Formula  Space group  Method  Remark  Result  experiment
Ge1 Si1  P2/c  PBE  -  density of states within about 0.2 eV of the Fermi energy 0.392 states/eV per atom  -
B2 MgY  -  PBEsol  -  room-temperature resistivity 47.3 μΩ-cm  -
Cs1 Fe1 O3  P-1  r2SCAN+U  -  crystallographic density D_x 4.65 g/cm^3; energy relative to competing phases 52 meV per atom  -
Dy1 Na1 O6 Ti2  P2_1/m  r²SCAN  -  atomic volume 10.9 Å3/atom  -
Fe4 Ni1  Fmmm  MACE-MPA-0 (machine-learned potential)  -  Hill shear modulus 73.69 GPa; modulus of elasticity (Hill average) 196.2 GPa; ν_VRH 0.331; longitudinal wave speed c_L in a polycrystal 6.072 km s⁻¹; v_t (polycrystal) 3.049 km s⁻¹; Θ_D (elastic) 446.9 K  -
Ga1 P1 S3 Se1  P2_1/c  r2SCAN+rVV10  -  atomic volume 24.2 Å3/atom  -
Mo2 Ti1  I4/mmm  r²SCAN  -  E_form -0.15 eV atom⁻¹  -
B3 Ru4 W3  P6_3mc  r²SCAN  -  atomic volume 11.9 Å3/atom  -
alpha-Ti  P63/mmc  r²SCAN  -  atomic volume 17.3 Å3/atom  volume 17.66 Å³/atom (diffraction)
Cs2 F6 Po1  P-3m1  HSE06  -  calculated direct band gap 6.09 eV  -
La1 Ru1 Si1  P4/nmm  PBE  doubtful: it includes the strain energy of another functional's geometry  E_form -0.73 eV atom⁻¹  -
TaRuRhAl  P4mm  PBEsol  -  atomic volume 14.4 Å3/atom  -